Computed values

compound & space group & system & method & remark & result & lab value \\
\hline
amorphous BN:H (51 at.% B, 41 at.% N and 8 at.% H, ρ = 2.849 g/cm³) & - & - & r2SCAN+rVV10 & a learned potential made the glass; this method failed its lab check; its conductivities tend to be low & Allen–Feldman κ at 100 K 0.466 W/(m·K); Allen–Feldman κ at 150 K 0.881 W/(m·K); Allen–Feldman κ at 200 K 1.30 W/(m·K); Allen–Feldman κ at 250 K 1.68 W/(m·K); Allen–Feldman κ at 400 K 2.47 W/(m·K); Allen–Feldman κ at 500 K 2.78 W/(m·K) & - \\
cesium sodium bismuth chloride & Fm-3m, No. 225 & neutral Bi self-interstitial (Bi_i), 30-atom cell & LDA & doubtful & net spin magnetic moment per cell 0.329 Bohr magnetons; highest spin magnetic moment among all atomic sites 0.128 Bohr magnetons & - \\
cubic magnesium silicide & - & - & vdW-DF2 & - & lowest ω_opt(Γ) (< 0 if imaginary) 241.2 cm^-1 & - \\
ISb2Te & R-3m, No. 166 & - & r2SCAN+rVV10 & - & atomic volume 35.9 Å³/atom & - \\
AlNO2Zn2 & Cmc21, No. 36 & hole carriers & HSE06+SOC & - & max. power factor/τ (T = 300 K) 8.9 ×10¹⁰ W/(m K² s); max. power factor/τ (T = 600 K) 30 ×10¹⁰ W/(m K² s); max. power factor/τ (T = 900 K) 42 ×10¹⁰ W/(m K² s) & - \\
PbPoSn2Te2 & I4/mmm, No. 139 & - & HSE06 with spin-orbit coupling & - & HSE06 Rashba fraction of the CBM spin texture 0.00 %; valley splitting at the valence band maximum (HSE06) 0.000 meV; direct–fundamental bandgap difference ΔEg in HSE06 with SOC 0.16 eV & - \\
ScAsO3 & R3m & at 300 K & r²SCAN & - & intragranular κ_lat along the a axis (grain size 100 nm) 7.2 W/(m·K); single-grain lattice thermal conductivity κl (b axis, 100 nm grain) 7.2 W/(m·K); lattice thermal conductivity along the c axis within a single 100 nm grain 4.2 W/(m·K) & - \\
Cs2LiHg3F12 & R-3 & - & r²SCAN & - & energy above the ground-state hull 0.0 meV/atom; cohesive energy 2.76 eV per atom; D_calc 5.91 g/cm^3; E_form (SOC) -1.943 eV per atom & - \\
Ca2MgPd2 & Immm & +1.6% biaxial strain in the (001) plane & r²SCAN & - & lowest ω_opt(Γ) (< 0 if imaginary) 96.18 cm^-1 & - \\
CdO6ReSr2 & C2/m, No. 12 & - & r²SCAN & - & energy above the ground-state hull 29 meV/atom; cohesive energy 5.24 eV per atom; D_calc 6.94 g/cm^3; E_form (SOC) -2.313 eV per atom & - \\
zincblende magnesium telluride & - & - & r²SCAN & - & computed band gap Eg 3.11 eV & band gap 3.5 eV (quoted in the Experimental column of Table 1) \\
Sc3Si5 on CdSe (000-1) & - & - & r2SCAN with HSE06 band edges & this method failed a lab check: a barrier's change between two contacts on one III–V crystal; this method failed a lab check: a barrier's change between two nitrides or other such compounds on Si or Ge & Schottky barrier height for electrons -0.350 eV; Schottky barrier height for holes 1.77 eV & - \\